DFT results

## Y3PdAg2In3 (space group P-62m, No. 189)
r²SCAN results
main component Vzz of the EFG tensor at Y: -1.87 ×10²¹ V/m²
quadrupole asymmetry parameter for yttrium: 0.21
main component Vzz of the EFG tensor at Pd: 4.56 ×10²¹ V/m²
quadrupole asymmetry parameter for palladium: 0.00
unsigned quadrupole coupling constant (QCC) of Pd: 72.8 MHz
highest ν_NQR(Pd): 21.8 MHz

## Cs2Sc2ZrTe6 (space group C2/m, No. 12)
r²SCAN results
r2SCAN gap without SOC: 0.68 eV

## ZrPt2SSe5 (space group P3m1)
DFT-LDA results
remark: doubtful: it includes the strain energy of another functional's geometry
E_f: -0.8 eV atom⁻¹

## HfTi5In4 (space group P4/mmm)
r²SCAN results
Fermi-level DOS projected onto Hf 5d orbitals (per eV per Hf atom): 0.23
Fermi-level DOS projected onto Ti 3d orbitals (per eV per Ti atom): 0.72
Fermi-level DOS projected onto In 5s orbitals (per eV per In atom): 0.011
Fermi-level DOS projected onto In 5p orbitals (per eV per In atom): 0.10

## Ca2Pt4SnGe3 (space group P-4m2, No. 115)
r²SCAN results
atomic volume: 20 Å³ per atom

## zincblende InAs (space group F-43m, No. 216), T = 300 K
r2SCAN+rVV10 results
wavenumber below which vibrational modes carry 50% of the heat current: 36 1/cm
wavenumber below which vibrational modes carry 90% of the heat current: 71 1/cm

## V2WRh (space group P4/mmm, No. 123)
GGA-PBEsol results
density of electronic states g(E) within roughly 0.2 eV on either side of the Fermi level: 1.038 states/eV per atom
VRH shear modulus G: 92.51 GPa
E_VRH: 247.5 GPa
C11: 367.9 GPa
C12: 225.7 GPa
C13: 175.6 GPa

## Nb3Fe (space group Pm-3n, No. 223)
r²SCAN results
remark: metallic, and in good metals electrons carry most of the heat
K/μ: 2.31
P-wave velocity VP: 5.70 km s⁻¹
shear sound velocity: 2.99 km s⁻¹
average acoustic velocity: 3.34 km s⁻¹
Debye temperature: 390 K
κph,min: 1.0 W/mK

## HfTiRuIr (space group F-43m, No. 216)
r²SCAN results
plasma energy ħω_p: 4.80 eV
Fermi-surface rms average of vF: 4.30 ×10⁵ m/s
λ × ρ0: 9.96 ×10⁻¹⁶ Ω m²
spin polarization P of the electric current: 37 %

## Sc5Ni2Sb (space group I4/mcm, No. 140)
r²SCAN results
atomic volume: 20 Å³ per atom

## HfTa2N2 (space group R-3m)
r²SCAN results
atomic volume: 13 Å³ per atom

## Mg4Sn3S7 (space group Imm2)
PBE0 results
calculated energy band gap: 1.2 eV

## ScCu4Ag (space group F-43m)
r²SCAN results
dNN(Cu–Cu): 2.44 angstrom
first-neighbor distance r(Cu–Ag): 2.87 angstrom
first-neighbor distance r(Sc–Cu): 2.87 angstrom

## ZrTa3C4 (space group Pm-3m)
GGA-PBEsol results
density of electronic states g(E) within roughly 0.2 eV on either side of the Fermi level: 0.289 states/eV per atom

## Ni3AuInBi (space group P-6m2, No. 187)
HSE results
atomic volume: 16 Å³ per atom

## CuNiGaAl (space group P4mm)
HSE results
ΘD (elastic): 385.7 K

## Sc6MgTe2 (space group P-62m)
r²SCAN results
saturation magnetisation μ_0M_s: 0.085 T
P(EF): 12 %

## amorphous Sb51S49
r²SCAN results
remark: a learned potential made the glass
static dielectric constant ε0: 26.204

## Fe3Sn (space group P6_3/mmc, No. 194), +1% [1-100] uniaxial strain
AM05 results
magnetic moment: 1.7 μ_B/atom
experiment: Fe3Sn (P63/mmc): net moment = 1.7 μB/atom (at 2 K, by SQUID magnetometry, on a single crystal)

## ZnInGaO4 (space group R3m, No. 160), tantalum interstitial defect
r2SCAN with HSE06 band edges results
remark: further charges may be stable
number of unpaired electrons in the +5 charge state: 0.00
number of unpaired electrons in the +4 charge state: 1
number of unpaired electrons in the +3 charge state: 0.00

## Mn5SiP2 (space group Immm)
r²SCAN results
first-neighbor distance r(Mn–P): 2.32 angstrom
first-neighbor distance r(Mn–Si): 2.61 angstrom

## Y3CoPt (space group P2_1/c, No. 14)
r²SCAN results
E_f: -0.5 eV atom⁻¹

## NiAs-type BaO (space group P6_3/mmc, No. 194), substitutional cerium on the barium site
r2SCAN with HSE06 band edges results
remark: further charges may be stable
FWHM at 300 K of the luminescence from hole capture by a centre of charge +1: 0.58 eV

## Ti2Pd2GaAl (space group P-6m2)
r²SCAN results
unsigned quadrupole coupling constant (QCC) of Ga: 35.4 MHz
highest ν_NQR(Ga): 17.7 MHz
main component Vzz of the EFG tensor at Al: 2.82 ×10²¹ V/m²
quadrupole asymmetry parameter for aluminum: 0.00
unsigned quadrupole coupling constant (QCC) of Al: 9.98 MHz
highest ν_NQR(Al): 2.99 MHz

## HfO2(001) (Pbca)/rhombohedral Al2O3(01-12)
r2SCAN+rVV10 results
separation work: 3.03 J/m²
shortest interatomic distance across the interface: 1.78 angstrom
dipole potential step across the interface: 1.12 eV

## PbHS (space group P2_1/c, No. 14)
r2SCAN+rVV10 results
dNN(H–H): 0.75 angstrom
first-neighbor distance r(Pb–S): 2.66 angstrom

## Ba3WO6 (space group P-1, No. 2), holes in the valence band
HSE06 + SOC results
S (900 K, doping 1e+18 cm⁻³): 804 μV K⁻¹
S (900 K, doping 1e+19 cm⁻³): 605 μV K⁻¹
S (900 K, doping 1e+20 cm⁻³): 407 μV K⁻¹
S (900 K, doping 1e+21 cm⁻³): 209 μV K⁻¹

## RbNa7Co2O6 (space group C2/m)
r²SCAN results
remark: without LO-TO splitting
ω_max(Γ): 643 1/cm

## ScRe2B4 (space group Immm, No. 71)
r²SCAN results
bulk modulus: 287 GPa

## Zn2(O2)F4 (space group C2/m, No. 12)
r2SCAN+rVV10 shifted to the HSE06 gap results
zero-frequency electronic refractive index: 1.48
ion-clamped dielectric constant: 2.18
index of refraction at 589 nm: 1.49
optical birefringence (λ → ∞): 0.066
optical birefringence at 589 nm: 0.068
Abbe number: 65

## Na2FeIO6 (space group P2_1/c, No. 14)
r²SCAN results
energy above the ground-state hull: 12 meV atom⁻¹
cohesive energy Ec: 3.73 eV atom⁻¹
density ρ: 4.94 g cm⁻³
ΔEf with SOC: -1.207 eV atom⁻¹

## LiPrO2 (space group P21/c), Mg on Pr's site
r2SCAN with HSE06 band edges results
luminescence band width at 300 K for capture of an electron by the defect with charge 0: 0.71 eV